Calculations on Li₃InN₂ (No. 206) with DFT (r2SCAN) yield a volume per atom of 11 Å³ per atom.

Calculations on CsK₂ScP₂O₈ (No. 164) with SevenNet-l3i5 (machine-learned potential) yield a volume per atom of 15 Å³ per atom. In experiments on it, the volume is 14.72 Å³/atom (293 K, diffraction).

With DFT (PBEsol), we obtain for In₂AlSb₂As (No. 8) a volume per atom of 30 Å³ per atom.

Calculations on Pb2SrS3 (Immm) with PET-MAD-S 1.6 (machine-learned potential) yield a volume per atom of 27 Å³ per atom.

With DFT (PBEsol), we obtain for hexagonal MnPtGa (No. 194) a volume per atom of 14 Å³ per atom. As measured, it has a volume of 15.08 Å³/atom (diffraction).

Calculations on Ti₂NbVO₈ (No. 47) with BLYP yield a volume per atom of 11 Å³ per atom.

Calculations on MgBeSe₂ (No. 129) with r²SCAN+rVV10 yield a volume per atom of 22 Å³ per atom.

Calculations on PdSnGe (No. 156) with DFT (r2SCAN) yield a volume per atom of 21 Å³ per atom.

With r²SCAN+rVV10, we obtain for Tl2CdSnBr6 (R3) a volume per atom of 34 Å³ per atom.

With DFT (r2SCAN), we obtain for HfMoSn₄ (No. 140) a volume per atom of 23 Å³ per atom.

Calculations on MgZnO₂ (No. 141) (biaxial ε_∥ = -0.75%, (001) plane) with rigid-ion Morse (force field) yield a volume per atom of 9 Å³ per atom.

Calculations on Bi₂O₂(SO₄) (No. 15) with hybrid DFT (HSE06) yield a volume per atom of 13 Å³ per atom.

With vdW-DF-cx, we obtain for GeTcS₃ (No. 14) a volume per atom of 19 Å³ per atom.

With SevenNet-0 (machine-learned potential), we obtain for Ti₄NbCo₅ (No. 123) a volume per atom of 13 Å³ per atom.

Calculations on Mn₇Ni₉ (No. 139) with DFT (r2SCAN) yield a volume per atom of 12 Å³ per atom.

Calculations on Au3Ag2 (C2/m) (at 4 GPa) with DFT (r2SCAN) yield a volume per atom of 17 Å³ per atom.